{"compound": "Sc3Ru2Ge3", "space_group": "No. 63", "method": "r2SCAN", "L* (CIELAB colour)": 73, "a*": -3, "CIELAB b* (+ yellow, − blue)": -1, "C*": 3}
{"compound": "Mg4Co7As6", "space_group": "Im-3m", "method": "r2SCAN", "mean atoms-in-molecules (AIM) basin volume for Mg [Å3]": 5.3, "mean atoms-in-molecules (AIM) basin volume for Co [Å3]": 13.3, "mean atoms-in-molecules (AIM) basin volume for As [Å3]": 19.4}
{"compound": "K2NaNpBr6", "space_group": "No. 14", "method": "r²SCAN+rVV10", "DOS effective mass md* of the conduction band [m0]": 19, "300 K effective density of conduction-band states NC [cm^-3]": 2.1e+21, "splitting between the lowest CB and the next like-spin CB [eV]": 0.00, "absolute energy difference between the majority- and minority-spin conduction band edges [eV]": 0.79, "hole density-of-states effective mass [m0]": 14, "VB effective density of states at 300 K [cm^-3]": 1.3e+21}
{"compound": "MgPo", "space_group": "No. 216", "method": "r²SCAN+rVV10", "formation energy from the elements [eV atom⁻¹]": -0.74}
{"compound": "LaPtGe", "space_group": "No. 187", "method": "r2SCAN", "bandwidth of hyperbolic dispersion [eV]": 0.00, "average interband contribution to Im(ε) in the 800–2500 nm range": 28}
{"compound": "Co2Ni6Rh", "space_group": "No. 12", "method": "r²SCAN with spin–orbit coupling", "net spin magnetization [T]": 1.08}
{"compound": "KYS2", "space_group": "No. 166", "experiment": "volume 25.54 Å³/atom (293 K, diffraction)", "method": "r²SCAN+rVV10", "atomic volume [Å³/atom]": 25.5}
{"compound": "Y3InS6", "space_group": "No. 146", "system": "temperature: 300, mass of: Y, mass: 45.0", "method": "Boltzmann equation in r²SCAN, with Y's mass set to 45", "Tr(κph)/3 at T = 300 K from the phonon Boltzmann equation at the r2SCAN level, with one atomic species assigned a different mass [W/(m K)]": 2.64, "largest principal value of the r2SCAN BTE lattice thermal conductivity tensor at 300 K with the mass of one element artificially altered [W/(m K)]": 2.84, "minimum over directions of the lattice thermal conductivity κl at 300 K from r2SCAN Boltzmann transport with mass substitution on one element [W/(m K)]": 2.55, "κL,max/κL,min at 300 K (r²SCAN, BTE, mass of one element modified)": 1.11, "isotopically pure average lattice thermal conductivity at 300 K (r2SCAN, BTE, one element's mass changed) [W/(m K)]": 2.65, "mean relative phonon linewidth at 300 K (BTE, r2SCAN, one element's mass changed) [%]": 2.50}
{"compound": "Hf3Zr", "space_group": "P-6m2", "method": "HSE06", "formation energy from the elements [eV atom⁻¹]": 0.00}
{"compound": "Ag(XeF2)2(PF6)", "space_group": "No. 140", "method": "r²SCAN+rVV10", "formation energy from the elements [eV atom⁻¹]": -1.74}
{"compound": "Ga2AlTe3", "space_group": "C2/m", "system": "electrons", "method": "HSE06 with spin–orbit coupling", "(S²σ/τ)_max at T = 300 K [×10¹⁰ W/(m K² s)]": 14, "(S²σ/τ)_max at T = 600 K [×10¹⁰ W/(m K² s)]": 45, "(S²σ/τ)_max at T = 900 K [×10¹⁰ W/(m K² s)]": 78}
{"compound": "Sc2TeS", "space_group": "R3m", "method": "r2SCAN", "formation energy from the elements [eV atom⁻¹]": -1.73}
{"compound": "Cs3SbS4·H2O", "space_group": "No. 14", "system": "(001) facet, outermost layer Cs, subsurface S", "method": "r²SCAN+rVV10", "surface relaxation Δz of the outer Cs atoms (relative to the slab center, outward positive) [Å]": -0.28}
{"compound": "BeMo3Se4", "space_group": "No. 1", "method": "r2SCAN", "formation energy from the elements [eV atom⁻¹]": -0.57}
{"compound": "TiFe3Rh4", "space_group": "No. 123", "method": "r2SCAN", "net spin moment [μB per atom]": 1.65}
{"compound": "CsPrS2", "space_group": "R-3m", "system": "interstitial H, in the growth that favours it most", "method": "r²SCAN+rVV10 with HSE06 band edges", "defect formation energy E^f for a mid-gap Fermi level [eV]": 1.31}
{"compound": "NiCu2Au", "space_group": "Pmmm", "method": "r2SCAN", "average QTAIM charge of Ni [e]": 0.03, "average QTAIM charge of Cu [e]": 0.19, "average QTAIM charge of Au [e]": -0.40}
{"compound": "K4LaAc3Se8", "space_group": "No. 166", "method": "r²SCAN+rVV10", "calculated Eg (with SOC) [eV]": 2.58}
{"compound": "In4PAsSb2", "space_group": "No. 40", "method": "PET-OMAD-S (machine-learned potential)", "K0 [GPa]": 47}
{"compound": "In2AlGaNAs3", "space_group": "No. 39", "method": "PET-OMat-S (machine-learned potential)", "formation energy from the elements [eV atom⁻¹]": -0.23}
{"compound": "Ru2SeS3", "space_group": "P21", "system": "(100) surface, ending in SeS over 2 Ru, from the bulk band edges", "method": "r2SCAN", "valence band maximum below the vacuum level [eV]": 5.31}
{"compound": "Rb2PbBr4", "space_group": "No. 55", "method": "r²SCAN+rVV10", "DOS effective mass md* of the conduction band [m0]": 2.0, "300 K effective density of conduction-band states NC [cm^-3]": 6.9e+19, "spacing of the two lowest CBs [eV]": 0.00, "hole mass [m0]": 1.3, "hole density-of-states effective mass [m0]": 1.4, "VB effective density of states at 300 K [cm^-3]": 4.2e+19}
{"compound": "ZnPuF6", "space_group": "Fm-3m", "method": "r2SCAN", "energy above the ground-state hull [meV atom⁻¹]": 90, "energy of cohesion [eV atom⁻¹]": 4.56, "theoretical density [g/cm³]": 4.88, "formation energy per atom including spin-orbit coupling [eV atom⁻¹]": -3.356}
{"compound": "AuZn2", "space_group": "No. 63", "method": "r2SCAN", "remark": "metallic, and in good metals electrons carry most of the heat", "K/μ": 3.25, "longitudinal wave velocity [km s⁻¹]": 3.73, "transverse elastic wave velocity vt [km s⁻¹]": 1.74, "mean sound velocity vm [km s⁻¹]": 1.96, "characteristic Debye temperature Θ [K]": 236, "κL,min [W/(m K)]": 0.66}
{"compound": "Ti2GaC(0001) grown on SmSI(0001)", "method": "r²SCAN+rVV10", "shortest interatomic distance across the interface [Å]": 2.71, "interface dipole Δ [eV]": 0.75}
{"compound": "antiperovskite Sr3PbO", "space_group": "No. 221", "system": "(110) facet, outermost layer a half layer of Sr, subsurface SrPbO", "method": "r²SCAN+rVV10", "E_surf [J m⁻²]": 0.83}
{"compound": "TaF3", "space_group": "Immm", "method": "r²SCAN+rVV10", "atomic volume [Å³/atom]": 12.3}
{"compound": "Ba2LaNbO6", "space_group": "P21/c", "method": "r²SCAN with spin–orbit coupling", "energy separation of the spin-split valence bands [meV]": 0.00, "valence-band spin-splitting coefficient α [eV Å]": 0.00, "CB spin splitting [meV]": 0.00, "k-linear conduction-band spin-splitting coefficient [eV Å]": 0.00}
{"compound": "w-AlN", "system": "Zr–C complex (Zr_Al–C_N)", "method": "HSE06", "remark": "shallow levels aren't counted", "lowest stable charge state q_min [e]": -1}
{"compound": "Ag2MoO4(110) with a CaF2(110) overlayer", "method": "r²SCAN+rVV10 with HSE06 band edges", "VBO (CaF2 − Ag2MoO4) [eV]": -2.89, "CBO (CaF2 − Ag2MoO4) [eV]": 3.11}
{"compound": "FeNi3", "space_group": "No. 44", "method": "r2SCAN", "mean atoms-in-molecules (AIM) basin volume for Fe [Å3]": 10.3, "mean atoms-in-molecules (AIM) basin volume for Ni [Å3]": 11.0}
{"compound": "AsSe2", "space_group": "No. 5", "system": "F-for-Se substitution, Wyckoff 4c, x = 0.17, y = 0.79, z = 0.85, in the chemical potential limit that most favors the defect", "method": "r²SCAN+rVV10 with HSE06 band edges", "remark": "further charges may be stable", "ΔEf(q = +1) with the Fermi energy at the VBM [eV]": 0.22, "ΔEf(q = 0) with the Fermi energy at the VBM [eV]": 1.22, "ΔEf(q = -1) with the Fermi energy at the VBM [eV]": 2.23}